Simulation summary

PET-OMATPES (a learned potential that was trained on r²SCAN), at its own relaxed structure and not DFT's run on ZrPt [Cmcm] finished: cell volume per atom = 19.1 Å³/atom [experiment: ZrPt (Pm-3m): volume = 18.13 Å³/atom (diffraction)]
r²SCAN run on Be5SeS4 [I-4m2] finished: formation energy = -1.16 eV/atom
MACE-MPA-0 (machine-learned potential) run on YScSb [P4/nmm] finished: cell volume per atom = 25.9 Å³/atom
r²SCAN run on CaCd5O6 [C2/m] finished: Bader volume averaged over Ca sites = 11.1 Å^3, Bader volume averaged over Cd sites = 14.1 Å^3, Bader volume averaged over O sites = 12.7 Å^3
r²SCAN run on Sc5Ag3 [P4/mmm] finished: ⟨q_Bader⟩(Ag) = -1.73 e
r²SCAN run on KLu(SO4)2 [R-3] finished: electron density-of-states effective mass = 0.51 m₀, conduction-band effective DOS at 300 K = 9e+18 cm⁻³, gap to the next-higher conduction band = 0.60 eV, hole effective mass m_p* = 6.2 m₀, valence-band density-of-states effective mass = 11 m₀, effective density of states at the valence band edge at 300 K = 9.7e+20 cm⁻³
r²SCAN+rVV10 run on barium tritelluride (BaTe3) [P-421m] finished: d_NN(Te–Te) = 2.81 Å, Ba–Te nearest-neighbor distance = 3.61 Å
r²SCAN run on Nb6MoFe [I4/mmm] finished: G = 60.0 GPa, E = 163 GPa, transverse contraction ratio = 0.35, ρ = 8.73 g cm⁻³, K = 185 GPa, elastic anisotropy (universal index) = 0.14
r²SCAN run on GaOF [Fddd] finished: electron occupation of the 4s subshell per gallium atom = 0.5, DOS-weighted average of E − E_VBM over occupied Ga 4s states = -6.00 eV, electron occupation of the 4p subshell per gallium atom = 0.7, DOS-weighted average of E − E_VBM over occupied Ga 4p states = -4.05 eV, electron occupation of the 2p subshell per oxygen atom = 4.9, DOS-weighted average of E − E_VBM over occupied O 2p states = -2.51 eV
r²SCAN+rVV10 run on Sb2Se [C2/m] finished: second-order elastic constant C11 = 166 GPa, second-order elastic constant C12 = 17.5 GPa, second-order elastic constant C13 = 37.8 GPa, second-order elastic constant C22 = 94.6 GPa, second-order elastic constant C23 = 50.3 GPa, second-order elastic constant C33 = 77.5 GPa
r²SCAN+D3(BJ) run on ordered In0.125Ga0.875 [I4/mmm] finished: DOS near E_F (about ±0.4 eV) = 0.373 states/eV per atom
r²SCAN run on FeCo5Ga6 [Immm], (001) surface plane finished: surface energy σ = 1.54 J m⁻²
r²SCAN run on YSnF7 [P21] finished: n for E ∥ (θ = 85° from z, φ = 180° from x) = 1.462, n_b = 1.470, n for E ∥ (θ = 5° from z, φ = 0° from x) = 1.473
HSE run on C8H12O4 [P-1] finished: calculated minimum direct energy gap = 5.05 eV, calculated E_g^SOC = 5.00 eV
r²SCAN run on Y3RhIn5 [P-62m] finished: formation energy = -0.72 eV/atom
r²SCAN+D3(BJ) run on Y2LuF3Br6 [C2/m] finished: direction-averaged hole mass m_h (harmonic mean) = 1.794 m₀, largest normal-mode wavenumber at the simulation cell's Brillouin-zone center = 515.0 cm-1, mixing enthalpy with respect to Immm YFBr2 and Immm LuFBr2 = 0.087 meV per atom
r²SCAN+rVV10 run on BaSn2S2 [P-3m1] finished: formation energy = -1.13 eV/atom
r²SCAN and r²SCAN+rVV10 run on K8SnSb4 [Fd-3m] finished: high-frequency dielectric constant = 6.12, lattice contribution to the permittivity ε_latt = 2.71, n = 2.47, birefringence Δn = 0.000, reflectance in the transparent region below the gap = 0.180, electronic polarizability volume = 80.3 Å³ per formula unit
r²SCAN run on InFeIr2 [Pm-3m] finished: DOS near E_F (about ±0.4 eV) = 0.513 states/eV per atom, spin polarization ratio near the Fermi energy = -36.60 %, largest local magnetic moment (spin contribution) = 3.344 Bohr magnetons
r²SCAN+rVV10 run on Li2ZnSiSe4 [I-42m] finished: net magnetization = 0.00 μB per atom
r²SCAN run on Dy3CuGeSe7 [P63] finished: incompressibility = 57 GPa
r²SCAN run on YInGaSn [Pmmm] finished: calculated E_gap = 0.00 eV
HSE run on magnesium telluride (MgTe) [Pm-3n] finished: calculated minimum direct energy gap = 3.03 eV, calculated E_g^SOC = 2.91 eV, calculated lowest direct bandgap including spin-orbit interaction = 2.91 eV [experiment: MgTe (F-43m): band gap = 3.6 eV; MgTe (phase not stated): band gap = 3.49 eV]
r²SCAN with the coupling to phonons run on ZrNb2C3 [Immm] finished: linear specific heat coefficient at the r2SCAN level = 7.46 mJ/(mol K²)
r²SCAN+U run on MgMnP2O7 [C2] finished: incompressibility = 126 GPa
r²SCAN+rVV10 run on TiSiTe3 [R-3] finished: tellurium electric field gradient (V_zz) = 37.3 ×10²¹ V/m², quadrupole asymmetry parameter for tellurium = 0.17
r²SCAN run on VNiPt2 [Pmmn] finished: Fermi-level density of states g(E_F) in the presence of SOC = 0.66 per eV per atom, E_coh (SOC) = 5.36 eV/atom
PBEsol + SOC run on BaCuIn2Sn [I4mm] finished: EPC constant λ = 0.40, partial λ of the lowest three phonon branches relative to λ_tot = 32 %, superconducting transition temperature = 0.19 K, anisotropic T_c = 0.20 K, McMillan T_c = 0.22 K, Allen–Dynes T_c = 0.23 K
r²SCAN and r²SCAN+rVV10 run on Ca4P2Te [I-42d] (remark: signs depend on the cell's orientation) finished: Pockels tensor component r41 = -1.31 pm/V, Pockels tensor component r63 = -1.15 pm/V
r²SCAN+U run on RbPuBrCl3 [C2/m] finished: rubidium electric field gradient (V_zz) = -1.89 ×10²¹ V/m², quadrupole asymmetry parameter for rubidium = 0.77, Rb quadrupolar coupling constant C_Q (absolute value) = 6.11 MHz, highest NQR transition frequency for Rb = 3.34 MHz, bromine electric field gradient (V_zz) = -11.8 ×10²¹ V/m², quadrupole asymmetry parameter for bromine = 0.66
r²SCAN+rVV10 run on C16H20Br4CdN6O8 [P-1] finished: Bader volume averaged over Cd sites = 14.9 Å^3, Bader volume averaged over C sites = 8.4 Å^3, Bader volume averaged over O sites = 17.5 Å^3, Bader volume averaged over N sites = 13.5 Å^3, Bader volume averaged over H sites = 4.3 Å^3, Bader volume averaged over Br sites = 33.6 Å^3
r²SCAN run on Sc3ZnGa3Ge2 [P-62m] (remark: metallic, and in good metals electrons carry most of the heat) finished: electronic thermal conductivity κ_e at 300 K estimated using the Wiedemann-Franz law = 15 W/m-K, K/G = 2.02, v_l = 5.10 km/s, transverse sound velocity = 2.78 km/s, average elastic wave velocity v_m = 3.11 km/s, T_D = 356 K, glass limit of κ_lat = 0.88 W/m-K